We ran DFT (r2SCAN) on Ge1 O1 S1 Sr1 [Pbcm] and found that its one-dimensional rms displacement of Sr atoms at 298 K is 0.102 angstrom, its one-dimensional rms displacement of Ge atoms at 298 K is 0.097 angstrom, its one-dimensional rms displacement of O atoms at 298 K is 0.108 angstrom and its one-dimensional rms displacement of S atoms at 298 K is 0.106 angstrom. We ran r2SCAN+rVV10 on Ba8 Pd3 Pt1 [R-3m] and found that its reflectance at 450 nm is 33 %, its reflectance at 550 nm is 46 %, its reflectance at 633 nm is 44 % and its reflectance at 650 nm is 44 %. When tantalum [Im-3m] (-1% biaxial strain in the (111) plane) is calculated with optB86b-vdW, the V/N is 17.8 A^3/atom. Experiment gives unstrained Ta (Im-3m) a volume of 18.01 Å³/atom (diffraction). When a (011)-oriented surface of wilhelmkleinite (ZnFe<sub>2</sub>(AsO<sub>4</sub>)<sub>2</sub>(OH)<sub>2</sub>) (terminated by 0.5 H (out of OH), with half a plane of O, half a plane of Zn, half a plane of O, OH<sub>0.5</sub> (out of OH), FeO, H, O, O, As, O, O, O, Fe and O beneath) is calculated with r2SCAN+U, the displacement of surface hydrogen atoms away from the middle of the slab is 0.07 angstrom.